CdSO4 (Cmcm) was studied in r2SCAN, where its elastic tensor component C11 equals 155 GPa, its elastic tensor component C12 equals 39.8 GPa, its elastic tensor component C13 equals 69.4 GPa, its elastic tensor component C22 equals 72.4 GPa, its elastic tensor component C23 equals 33.8 GPa and its elastic tensor component C33 equals 99.7 GPa.

K9BiP4S16 (P21212) was studied in r2SCAN+rVV10, where its volume equals 25.8 A^3/atom. In the lab, it shows a volume of 26.44 Å³/atom (273 K, diffraction).

FeHfCl6 (C2/c) was studied in r2SCAN+U+rVV10, where its valence-band density-of-states effective mass equals 14 mₑ, its effective density of states for holes at room temperature equals 1.3e+21 cm⁻³ and its spacing between the uppermost valence band and the next one of like spin equals 0.68 eV.

Mg2Al2Te2S3 (P-3m1) (temperature: 300 K) was studied in r2SCAN+rVV10, where its frequency below which phonons contribute 50% of κ_L in 100 nm grains equals 72 cm⁻¹ and its frequency below which phonons contribute 90% of κ_L in 100 nm grains equals 147 cm⁻¹.

Within r2SCAN, PbTm2S4 (Pnma) is found to have a valence-band separation E_v1 − E_v2 of 0.00 eV.

Within r2SCAN, AuCrS4 (P2/m) (temperature: 300 K) is found to have an a-axis κ_ph within one 100 nm crystallite of 5.7 W/(m K), an intragranular κ_lat along the b axis (grain size 100 nm) of 25 W/(m K) and a lattice thermal conductivity κ_L of an individual 100 nm crystallite along the c axis of 6.5 W/(m K).

non-crystalline Zn0.43Sn0.4Hf0.17O1.57 was studied in r2SCAN+rVV10 (remark: a learned potential made the glass), where its average Hf Born effective charge Z* equals 4.94 e, its average O Born effective charge Z* equals -2.18 e, its average Sn Born effective charge Z* equals 4.07 e and its average Zn Born effective charge Z* equals 2.21 e.

Within HSE06+SOC, chalcopyrite AgInSe2 (I-42d) is found to have an undoped thermopower at 600 K with ∇T along a of -572 μV K⁻¹, an undoped thermopower at 900 K with ∇T along a of -383 μV K⁻¹, an undoped c-axis Seebeck coefficient at 600 K of -530 μV K⁻¹ and an undoped c-axis Seebeck coefficient at 900 K of -370 μV K⁻¹.

Zr4O (Cmce) was studied in r2SCAN, where its plasma energy equals 3.03 eV, its rms Fermi velocity ⟨v_F²⟩^(1/2) equals 3.39 ×10⁵ m/s, its product of resistivity and mean free path equals 19.0 ×10⁻¹⁶ Ω m², its minimum plasma frequency equals 2.56 eV, its highest plasma frequency ω_p in any direction equals 3.61 eV and its ρ_0λ along the best axis equals 13.2 ×10⁻¹⁶ Ω m².

Within r2SCAN, Ti4CoZn (P4/mmm) is found to have a CIELAB lightness of 81, an a* coordinate in CIELAB color space of -1, a CIELAB b* (+ yellow, − blue) of 5 and a chroma in the CIE L*a*b* colour space of 6.

Within PBEsol, Fe2Ni3Cu (P4/mmm) is found to have a lowest optical-branch frequency at the BZ center (negative for an imaginary mode) of 113.5 cm⁻¹.

Within r2SCAN+rVV10 shifted to the HSE06 gap, In2GaNpCl6 (R3) is found to have a static index of refraction (electronic only) of 2.00, an electronic contribution to the dielectric constant of 4.01, a refractive index n (λ = 589 nm) of 2.07, a long-wavelength birefringence of 0.046, an optical birefringence at 589 nm of 0.069 and a constringence of 19.

Mg2Pb3S5 (R-3m) (+2% uniaxial strain along [1-100]) was studied in SCAN+rVV10, where its calculated band gap E_g equals 0.55 eV.

Within revTPSS, CsGaSe2 (Immm) (at a pressure of 8 GPa) is found to have a volume of 25.9 A^3/atom.

Within r2SCAN+U, Sr2CuO3 (Immm) is found to have a max. atomic moment of 0.53 μB, a net magnetization of 0.00 T and a min(E_non-FM) − E_FM of -175 meV per magnetic atom. Experimentally, it has an ordered moment of 0.06 μB (for Cu).

AlN (P6122) was studied in r2SCAN, where its volume equals 16.1 A^3/atom. Measurements on AlN (P63mc) find a volume of 10.43 Å³/atom (diffraction).